Computed values

When W3MoS4Se4 [P-6m2] is calculated with rev-vdW-DF2 (remark: doubtful: it includes the strain energy of another functional's geometry), the ΔH_f is -0.8 eV per atom.
We ran r2SCAN+D4 on Sc2Te2ICl [P21/m] and found that its volume per atom is 32 A^3/atom.
We ran r2SCAN+rVV10 on YAuS2 [R-3m] and found that its net spin moment is 0.0 μ_B/atom.
We ran GGA-PBE on neutral interstitial aluminum (Al(i)) in ordered Ga0.5Al0.5N [P3m1] (36-atom simulation cell, with respect to the elemental phases) (remark: doubtful: it includes the strain energy of another functional's geometry) and found that its ΔE_f is 8.0 eV.
When NaRh2As2 [Pnma] is calculated with r2SCAN+rVV10, the ρ_calc is 6.40 g/cm3, the energy relative to competing phases is 11 meV per atom, the cohesion energy is 4.36 eV per atom and the total density of states (TDOS) at E_F is 0.29 per eV per atom.
We ran r²SCAN on B2 YbMg and found that its ρ_calc is 5.71 g/cm3, its cohesion energy is 1.97 eV per atom and its total density of states (TDOS) at E_F is 1.17 per eV per atom.
When MgPt2Ga2Ge [P-4m2] is calculated with r²SCAN, the ΔH_f is -0.6 eV per atom.
We ran G₀W₀@r2SCAN (with r2SCAN's spin-orbit coupling added) on BiCdO2Cl [P21/m] and found that its smallest direct bandgap in single-shot GW (G₀W₀) with spin–orbit effects is 4.63 eV and its smallest vertical gap minus band gap by single-shot GW including spin-orbit effects is 0.08 eV.
When NaPtH [P4/mmm] is calculated with r²SCAN, the volume per atom is 13 A^3/atom.
When rock-salt AgCl [Fm-3m] is calculated with GGA-PBEsol, the volume per atom is 20 A^3/atom. Experimentally, it has a volume of 21.33 Å³/atom (diffraction).
We ran GGA-PBEsol on strontium hafnate (SrHfO3) [Imma] (uniaxial [100] strain of +1%, laterally clamped) and found that its static dielectric constant ε_0 is 36. In the lab, unstrained SrHfO3 (orthorhombic perovskite, Pnma) shows a static permittivity of 26.2 (300 K, parallel-plate capacitance).
We ran r2SCAN, from the optical spectrum on HfIrSn4 [P4/nbm] and found that its intraband plasma energy ħω_p is 3.47 eV.